DFT results

La2Zn4Al3Si (P-4m2) / DFT-r2SCAN / main component Vzz of the EFG tensor at La: 4.53 ×10²¹ V/m² / asymmetry parameter η of the La EFG tensor: 0.71 / La NQCC (absolute value): 22.5 MHz / highest nuclear quadrupole resonance frequency of lanthanum: 4.57 MHz / main component Vzz of the EFG tensor at Si: -3.45 ×10²¹ V/m² / asymmetry parameter η of the Si EFG tensor: 0.00
Ca2Rh3Ir3B4 (P2/m) / DFT-r2SCAN (remark: metallic, and in good metals electrons carry most of the heat) / B/G ratio: 1.79 / longitudinal acoustic velocity: 6.07 km s⁻¹ / S-wave velocity VS: 3.43 km s⁻¹ / average sound speed v_avg: 3.82 km s⁻¹ / ΘD: 482 K / κL,min: 1.3 W/m-K
ScB12/Si(110) stack / r2SCAN with HSE06 band edges (remark: this method failed its lab check) / electron injection barrier: 0.47 eV / hole injection barrier: 0.65 eV
Y2Pt4In3Ge (P-4m2) / DFT-r2SCAN / elastic stiffness C11: 146 GPa / elastic stiffness C12: 99.7 GPa / elastic stiffness C13: 107 GPa / elastic stiffness C33: 158 GPa / elastic stiffness C44: 33.3 GPa / elastic stiffness C66: 55.3 GPa
La2Ni (C2/m) / DFT-r2SCAN / elastic stiffness C44: 10.0 GPa / elastic stiffness C55: 12.5 GPa / elastic stiffness C66: 12.7 GPa / elastic stiffness C15: -5.4 GPa / elastic stiffness C25: -0.4 GPa / elastic stiffness C35: 8.2 GPa
Ni2S (Cmcm), on the lattice of Ni2Se / PBEsol+DMFT / maximum dynamically screened moment of a d shell in the paramagnetic state: 0.157 Bohr magnetons / largest instantaneous d-shell moment m_inst: 1.046 Bohr magnetons / effective mass enhancement: 1.556
Ba3Ge5 (Cmcm) / DFT-r2SCAN / orbital-resolved DOS at EF for Ba 5d (eV⁻¹ per Ba atom): 0.53 / orbital-resolved DOS at EF for Ge 4s (eV⁻¹ per Ge atom): 0.015 / orbital-resolved DOS at EF for Ge 4p (eV⁻¹ per Ge atom): 0.33
CaLa2CoBi (P4/mmm) / r2SCAN+rVV10 / elastic stiffness C11: 102 GPa / elastic stiffness C12: 35.7 GPa / elastic stiffness C13: 24.8 GPa / elastic stiffness C33: 87.0 GPa / elastic stiffness C44: 32.1 GPa / elastic stiffness C66: 33.3 GPa
wurtz-kesterite copper zinc silicon sulfide, holes / HSE06+SOC / S (600 K, doping 1e+18 cm⁻³): 699 uV/K / S (600 K, doping 1e+19 cm⁻³): 501 uV/K / S (600 K, doping 1e+20 cm⁻³): 307 uV/K / S (600 K, doping 1e+21 cm⁻³): 133 uV/K
NiAl(110)/tetragonal GeO2(110) / r2SCAN+rVV10 with HSE06 band edges (remark: this method failed a lab check: a barrier's change between two metals on one substrate) / electron injection barrier: 0.607 eV / hole injection barrier: 3.14 eV
Rb2TeO3 (rubidium tellurite) (P321), -0.75% (0001) biaxial strain / DFT-r2SCAN / mean atomic volume: 22.7 Å3/atom [experiment: unstrained Rb2TeO3 (C2/m): volume = 22.73 Å³/atom (diffraction)]
Ca2Ni2Ga (Immm) / DFT-r2SCAN / absorption cross section per unit volume of a small sphere in water from 400 to 700 nm: 22 μm²/μm³ / absorption cross section per unit volume of a small sphere in water from 700 to 1350 nm: 6.5 μm²/μm³
C32H30Si2 (P-1) / r2SCAN+rVV10 / elastic stiffness C45: 1.1 GPa / elastic stiffness C46: 1.6 GPa / elastic stiffness C56: -0.2 GPa
GdLiO2 (R-3m) / DFT-r2SCAN / minimum optical phonon frequency ω_min at the Γ point (imaginary modes negative): 120.7 1/cm
DyPS4 (I41/acd) / DFT-r2SCAN / B/G ratio: 1.78 / longitudinal acoustic velocity: 4.52 km s⁻¹ / S-wave velocity VS: 2.56 km s⁻¹ / average sound speed v_avg: 2.85 km s⁻¹ / ΘD: 299 K / κL,min: 0.67 W/m-K
Heusler MnCo2Ge, Cr(Mn) center, with 25% chromium / PBEsol+DMFT / maximum dynamically screened moment of a d shell in the paramagnetic state: 3.364 Bohr magnetons / largest instantaneous d-shell moment m_inst: 3.552 Bohr magnetons
Y4N2Te2Se (C2/m) / DFT-r2SCAN (remark: elastically unstable) / theoretical density: 5.45 g cm⁻³
FePd4Cu4 (I4/mmm) / r2SCAN+SOC / Cu orbital moment for magnetization along the c axis: 0.004 Bohr magnetons / Pd orbital magnetic moment (spin quantization axis along a): 0.016 Bohr magnetons / Cu orbital magnetic moment (spin quantization axis along a): 0.004 Bohr magnetons
B2S2O9 (C2), at 6 GPa / rev-vdW-DF2 / conduction-band effective mass: 0.69 m₀
BeZn3Se2Te2 (Pmm2), P = 3 GPa / DFT-r2SCAN / maximum distance from Te to its first-shell neighbors: 2.570 Å / change in cell volume: -4.474 %
Li2V(AsO4)(CO3) (P21/m) / DFT-r2SCAN / separation of the two highest valence bands in the VBM spin channel: 0.15 eV
Ta8Nb3W2 (P-1) / DFT-r2SCAN / (ρλ)_max (worst transport axis): 8.98 ×10⁻¹⁶ Ω m²
CuMoO4 (copper(II) molybdate) (Cmcm), (110) facet, d_slab = 14.4 Å / DFT-PBEsol / surface energy: 2.11 J m-2
Rb2SrOs2O7 (I4/mmm) / DFT-r2SCAN / main component Vzz of the EFG tensor at Rb: 3.89 ×10²¹ V/m² / asymmetry parameter η of the Rb EFG tensor: 0.00 / Rb NQCC (absolute value): 12.6 MHz / highest nuclear quadrupole resonance frequency of rubidium: 6.29 MHz / main component Vzz of the EFG tensor at Sr: 0.68 ×10²¹ V/m² / asymmetry parameter η of the Sr EFG tensor: 0.00
LaSc2MgAu4 (R-3m) / DFT-r2SCAN / mean atomic volume: 21.4 Å3/atom
Li3RhNp2Se6 (C2/m) / DFT-r2SCAN / local magnetic moment on Rh: 0.13 Bohr magnetons / local magnetic moment on Np: 3.67 Bohr magnetons
K4Na2Pd(HIO6)2·8H2O (P-1) / DFT-HSE06 / computed direct band gap: 3.90 eV / computed Eg^SOC: 3.78 eV / computed direct band gap with SOC: 3.80 eV
FeRu2B3 (R32) / HISS (remark: doubtful: the result may have an error that comes from the set-up or the analysis) / ω_max(Γ) of the simulation cell: 664.6 1/cm
Nb2O5 (niobium(V) oxide) (P212121) / DFT-r2SCAN / powder SHG coefficient: 0.51 pm/V / largest second-harmonic generation d coefficient for all-parallel polarisations: 0.70 pm/V / Miller's ratio: 0.011 pm/V
BaMg6Al2 (P4/mmm) / PET-OMat-S (machine-learned potential) / compression modulus: 35 GPa
Ba3CeNp2O9 (P-3m1) / DFT-r2SCAN / formation energy relative to the convex hull: 40 meV/atom / cohesive energy Ec: 6.35 eV atom⁻¹ / theoretical density: 7.42 g cm⁻³ / SOC-corrected formation energy: -3.379 eV atom⁻¹
Sr2GaSbSe5 (Cmc21) / r2SCAN+rVV10 / modulus of rigidity: 22.2 GPa / modulus of elasticity in tension: 57.2 GPa / Poisson's ratio ν: 0.29 / theoretical density: 5.25 g cm⁻³ / incompressibility K: 44.9 GPa / universal elastic anisotropy (AU): 1.1